formula & space group & case & functional & cell volume per atom [Å³ per atom] & observed \\
\hline
NaCu(SO$_4$)F & #15 & - & r2SCAN+U & 11.6 & - \\
Mn3C & Pnma & - & r2SCAN & 10.7 & - \\
CaCo$_3$(P$_2$O$_7$)$_2$ & #14 & - & r2SCAN+U & 11.3 & - \\
TiB & I41/amd & - & MACE-MPA-0 (machine-learned potential) & 10.5 & TiB (Pnma): volume 10.67 Å³/atom (diffraction) \\
V$_4$Ru$_6$ZnIn & #139 & - & PET-MAD-S 1.6 (machine-learned potential) & 14.1 & - \\
sinoite (disilicon dinitride oxide) & - & - & r2SCAN+D3 & 11.7 & volume 11.82 Å³/atom (diffraction) \\
Ta$_2$NbPt & #225 & - & rev-vdW-DF2 & 17.0 & - \\
cubic lanthanum gallate & - & - & r2SCAN & 11.7 & LaGaO3 (Pnma): volume 11.74 Å³/atom (diffraction) \\
SrCa$_3$LaYHf$_8$Cu$_3$Te$_6$ & #139 & - & r2SCAN & 26.1 & - \\
CaZnMn(AsO4)2(OH)·H2O & P1 & - & r2SCAN+U & 10.4 & - \\
gamma-CuI & F-43m & - & r2SCAN & 27.3 & volume 27.74 Å³/atom (diffraction) \\
KLiSnS$_2$ & #12 & - & r2SCAN+rVV10 & 25.7 & - \\
La$_3$NbO$_7$ & #62 & - & HSE06 & 15.1 & volume 14.94 Å³/atom (diffraction) \\
CaLaCuTe$_2$Se & #63 & - & r2SCAN+rVV10 & 27.8 & - \\
Sc16Ge15O50(CO6) & R-3m & - & r2SCAN & 9.9 & - \\
Sr5Bi3Br & P63/mcm & - & r2SCAN+rVV10 & 34.7 & - \\
KTlZnF$_4$ & #107 & - & r2SCAN & 16.0 & - \\
ZnAc$_2$O$_4$ & #139 & - & PBEsol & 14.6 & - \\
Cs$_2$KMoF$_6$ & #225 & - & r2SCAN & 19.5 & - \\
LaHBrI & #160 & - & LDA & 25.8 & - \\
ScNi$_2$Ag & #123 & - & r2SCAN & 14.1 & - \\
calcium fluoride & #225 & optimized from an Immm cell & LDA & 12.5 & volume 13.59 Å³/atom (298 K, diffraction) \\
Y$_3$AlN$_2$ & #194 & - & r2SCAN & 18.4 & - \\
zirconium monogermanide & #62 & - & r2SCAN & 18.8 & - \\
PtCuNi2 & P4/mmm & - & EAM (force field) & 11.6 & - \\
Na$_2$BeTiS$_4$ & #82 & - & r2SCAN & 22.1 & - \\
PdAuSb$_2$ & #164 & P = 2 GPa & r2SCAN+rVV10 & 21.6 & - \\
PbCrAsO6 & P312 & - & r2SCAN+U & 12.4 & - \\
Eu(H$_2$PO$_4$)$_2$ & #1 & - & r2SCAN+rVV10 & 10.5 & - \\
SmRu$_4$Sn$_6$ & #121 & - & r2SCAN & 21.1 & - \\
DyRh5Si3 & P63/m & - & r2SCAN & 14.8 & - \\
Sc$_4$TaCo$_5$ & #123 & - & r2SCAN & 15.4 & - \\